Calculated properties

| crystal | symmetry | case | lab value | theory | remark | result |
|---|---|---|---|---|---|---|
| Ta2TiC3 | P-3m1 | - | - | r2SCAN | - | basal-plane resistivity due to electron-phonon scattering at 300 K 19.27 μΩ cm; phonon-limited resistivity along the c axis at 300 K 17.91 μΩ cm; e-ph coupling constant 0.685; electronic MFP λ_e (T = 300 K) 4.823 nm |
| MoWGeSi3 | P4mm | - | - | PBEsol | - | basal-plane resistivity due to electron-phonon scattering at 300 K 16.41 μΩ cm; phonon-limited resistivity along the c axis at 300 K 11.11 μΩ cm; e-ph coupling constant 0.094; electronic MFP λ_e (T = 300 K) 36.16 nm |
| ZrNbN2 | P-6m2 | - | - | r2SCAN | - | basal-plane resistivity due to electron-phonon scattering at 300 K 46.91 μΩ cm; phonon-limited resistivity along the c axis at 300 K 21.77 μΩ cm; e-ph coupling constant 0.568; electronic MFP λ_e (T = 300 K) 4.522 nm |
| AlB2-type tantalum diboride | P6/mmm | - | resistivity = 14 μΩ cm (298 K, probably sintered sample), resistivity = 37 μΩ cm (hexagonal) | r2SCAN | - | basal-plane resistivity due to electron-phonon scattering at 300 K 11.69 μΩ cm; phonon-limited resistivity along the c axis at 300 K 11.72 μΩ cm; e-ph coupling constant 1.115; electronic MFP λ_e (T = 300 K) 5.580 nm |
| 3R-CaSi2 | R-3m | - | resistivity = 33.2 μΩ cm (3-layer polytype, polycrystal, 273 K) | PBEsol | - | basal-plane resistivity due to electron-phonon scattering at 300 K 40.09 μΩ cm; phonon-limited resistivity along the c axis at 300 K 27.68 μΩ cm; e-ph coupling constant 0.166; electronic MFP λ_e (T = 300 K) 13.28 nm |
| RuRh | P3m1 | - | - | PBEsol | - | basal-plane resistivity due to electron-phonon scattering at 300 K 8.107 μΩ cm; phonon-limited resistivity along the c axis at 300 K 13.54 μΩ cm; e-ph coupling constant 0.487; electronic MFP λ_e (T = 300 K) 6.298 nm |
| OsO2 | P42/mnm | - | resistivity = 16 μΩ cm (single crystal, 295 K), resistivity = 60 μΩ cm (single crystal, 300 K, approximate value) | r2SCAN | - | basal-plane resistivity due to electron-phonon scattering at 300 K 17.61 μΩ cm; phonon-limited resistivity along the c axis at 300 K 23.41 μΩ cm; e-ph coupling constant 0.320; electronic MFP λ_e (T = 300 K) 10.58 nm |
| D022 Ga3Nb | - | -0.75% biaxial strain in the (001) plane | - | PBEsol | - | basal-plane resistivity due to electron-phonon scattering at 300 K 22.87 μΩ cm; phonon-limited resistivity along the c axis at 300 K 20.79 μΩ cm; e-ph coupling constant 0.111; electronic MFP λ_e (T = 300 K) 26.56 nm |
| ε-tantalum mononitride | P-62m | at 6 GPa | TaN (ε, P-62m) at ambient pressure: resistivity = 128 μΩ cm | r2SCAN | - | basal-plane resistivity due to electron-phonon scattering at 300 K 10.47 μΩ cm; phonon-limited resistivity along the c axis at 300 K 10.84 μΩ cm; e-ph coupling constant 0.112; electronic MFP λ_e (T = 300 K) 35.85 nm |
| NiAs-type SnIr | - | +1.6% biaxial strain in the (0001) plane, other dimensions held | - | PBEsol | - | basal-plane resistivity due to electron-phonon scattering at 300 K 8.403 μΩ cm; phonon-limited resistivity along the c axis at 300 K 17.75 μΩ cm; e-ph coupling constant 0.322; electronic MFP λ_e (T = 300 K) 11.48 nm |
| Pt2GeSi | P4mm | - | - | r2SCAN | - | basal-plane resistivity due to electron-phonon scattering at 300 K 11.80 μΩ cm; phonon-limited resistivity along the c axis at 300 K 10.08 μΩ cm; e-ph coupling constant 0.197; electronic MFP λ_e (T = 300 K) 20.39 nm |
| Al2CaSi2 | P-3m1 | - | - | PBEsol | - | basal-plane resistivity due to electron-phonon scattering at 300 K 31.88 μΩ cm; phonon-limited resistivity along the c axis at 300 K 61.58 μΩ cm; e-ph coupling constant 0.199; electronic MFP λ_e (T = 300 K) 15.00 nm |
| MoNbSiC | P-6m2 | on the lattice of NbMoAlC | - | PBEsol | - | basal-plane resistivity due to electron-phonon scattering at 300 K 48.37 μΩ cm; phonon-limited resistivity along the c axis at 300 K 117.7 μΩ cm; e-ph coupling constant 1.296; electronic MFP λ_e (T = 300 K) 1.752 nm |
| hexagonal rhenium diboride | P6_3/mmc | - | - | PBEsol | - | basal-plane resistivity due to electron-phonon scattering at 300 K 12.09 μΩ cm; phonon-limited resistivity along the c axis at 300 K 2.834 μΩ cm; e-ph coupling constant 0.219; electronic MFP λ_e (T = 300 K) 18.16 nm |
| Mg3N | P6_322 | - | - | PBEsol | - | basal-plane resistivity due to electron-phonon scattering at 300 K 219.6 μΩ cm; phonon-limited resistivity along the c axis at 300 K 25.28 μΩ cm; e-ph coupling constant 0.792; electronic MFP λ_e (T = 300 K) 3.341 nm |
| IrCaSi3 | I4mm | - | electron–phonon coupling constant = 0.56 (noncentrosymmetric tetragonal, CeIrSi3 structure type, single crystal, by McMillan's formula, specific heat with McMillan inversion) | PBEsol | - | basal-plane resistivity due to electron-phonon scattering at 300 K 32.68 μΩ cm; phonon-limited resistivity along the c axis at 300 K 25.41 μΩ cm; e-ph coupling constant 0.550; electronic MFP λ_e (T = 300 K) 5.798 nm |
| B11 TiAg | P4/nmm | - | - | PBEsol | - | basal-plane resistivity due to electron-phonon scattering at 300 K 8.750 μΩ cm; electronic MFP λ_e (T = 300 K) 19.91 nm |
| TiNbCN | P3m1 | on the lattice of NbWCN | - | PBEsol | doubtful | basal-plane resistivity due to electron-phonon scattering at 300 K 71.65 μΩ cm; phonon-limited resistivity along the c axis at 300 K 155.5 μΩ cm; e-ph coupling constant 1.123; electronic MFP λ_e (T = 300 K) 1.318 nm |
| Pd3Mo | I4/mmm | on the lattice of NbPd3 | - | PBEsol | - | basal-plane resistivity due to electron-phonon scattering at 300 K 13.67 μΩ cm; phonon-limited resistivity along the c axis at 300 K 43.81 μΩ cm; e-ph coupling constant 0.341; electronic MFP λ_e (T = 300 K) 6.357 nm |
| VNb2N3 | P-6m2 | - | - | PBEsol | doubtful | basal-plane resistivity due to electron-phonon scattering at 300 K 26.33 μΩ cm; phonon-limited resistivity along the c axis at 300 K 53.48 μΩ cm; e-ph coupling constant 0.107; electronic MFP λ_e (T = 300 K) 20.43 nm |
| body-centered tetragonal indium | - | at 0.5 GPa | In (I4/mmm) at ambient pressure: resistivity = 8.33 μΩ cm (in the basal plane, 298 K); In (fct, I4/mmm) at ambient pressure: electron–phonon coupling constant = 0.834 (tunnelling spectroscopy); In (tetragonal, I4/mmm) at ambient pressure: resistivity = 8 μΩ cm (single crystal, along c, 298 K) | PBEsol | - | basal-plane resistivity due to electron-phonon scattering at 300 K 7.065 μΩ cm; phonon-limited resistivity along the c axis at 300 K 7.601 μΩ cm; e-ph coupling constant 0.884; electronic MFP λ_e (T = 300 K) 9.939 nm |